Simulation summary

compound  symmetry  system  functional  remark  result  experimental value
Ga2Ca2O5  Ima2  uniaxially strained by +2.4% along [010]  HSEsol  -  computed lowest direct band-gap energy E_dir 3.679 eV; median ħω of optical transitions 10.66 eV  -
TiSiC2  P3m1  under uniaxial strain of -3% in the [0001] direction, other dimensions fixed  OFR2  -  computed lowest direct band-gap energy E_dir 1.129 eV  -
ZrCaGeO5  C2/c  under biaxial strain of +0.8% in the (001) plane  DFT-HSE06  -  computed lowest direct band-gap energy E_dir 5.621 eV  -
InCu3BaS4  Ama2  -  DFT-r2SCAN  -  computed lowest direct band-gap energy E_dir 1.243 eV  band gap = 2.02 eV (UV-vis diffuse reflectance)
Cu2NaKTeSe  P-3m1  +1.8% [11-20]/[1-100] shear strain  DFT-r2SCAN  doubtful: the gap is so narrow that the bands may be crossed or inverted  computed lowest direct band-gap energy E_dir 0.101 eV  -
post-perovskite magnesium metagermanate  Cmcm  under biaxial strain of +2% in the (100) plane  DFT-HSE06  -  computed lowest direct band-gap energy E_dir 4.438 eV; median ħω of optical transitions 12.41 eV  unstrained MgGeO3 (Pbca): optical gap = 5.68 eV (polycrystal, 295 K, diffuse reflectance)
K5HBr4  I4/mmm  -  DFT-r2SCAN  -  computed lowest direct band-gap energy E_dir 4.143 eV  -
c-indium oxide  -  under biaxial strain of -1.2% in the (001) plane  evGW0@PBEsol  -  computed lowest direct band-gap energy E_dir 1.952 eV  unstrained In2O3 (cubic, Ia-3): band gap = 2.8 eV